Simulation summary

## spinel silver molybdate, based on the r2SCAN crystal structure
PBEsol+DMFT at 600 K, paramagnetic results
computed band gap: 1.80 eV
observed: optical gap 3.38 eV (the highest of five samples, the lowest being 3.30 eV, at an unstated temperature, by diffuse reflectance, on a powder)

## La2S2Po (space group C2/m)
r2SCAN results
volume: 31.4 Å³/atom

## Ba2SrCaTe4 (space group I4/mmm)
MS-B86bl results
volume: 41.0 Å³/atom

## ordered Rb$_{1.5}$K$_{0.5}$TlI$_{3}$ (space group C2/m)
r2SCAN+rVV10 results
electron mass (along a): 0.44 m_e
electron mass (along b): 0.45 m_e
electron mass (normal to the ab plane): 1.6 m_e

## La$_{2}$PtSi (space group Amm2)
r2SCAN results
remark: metallic, and in good metals electrons carry most of the heat
bulk over shear modulus: 2.91
longitudinal sound speed: 3.60 km/s
transverse sound speed: 1.75 km/s
mean sound speed: 1.96 km/s
Debye temperature: 197 K
minimum lattice thermal conductivity: 0.45 W/(m K)

## FrPt$_{2}$Te$_{3}$ (space group R$\bar{3}$m)
r2SCAN+rVV10 results
mean Bader charge (Fr): 0.79 e
mean Bader charge (Pt): -0.46 e
mean Bader charge (Te): 0.04 e

## Ba$_{5}$In$_{4}$Te$_{4}$S$_{7}$ (space group Imm2)
r2SCAN+rVV10 results
bulk modulus: 37 GPa

## AlTeSe$_{4}$ (space group P2/m)
r2SCAN+rVV10 results
elastic constant (C11): 119 GPa
elastic constant (C12): 31.9 GPa
elastic constant (C13): 14.7 GPa
elastic constant (C22): 111 GPa
elastic constant (C23): 9.6 GPa
elastic constant (C33): 30.3 GPa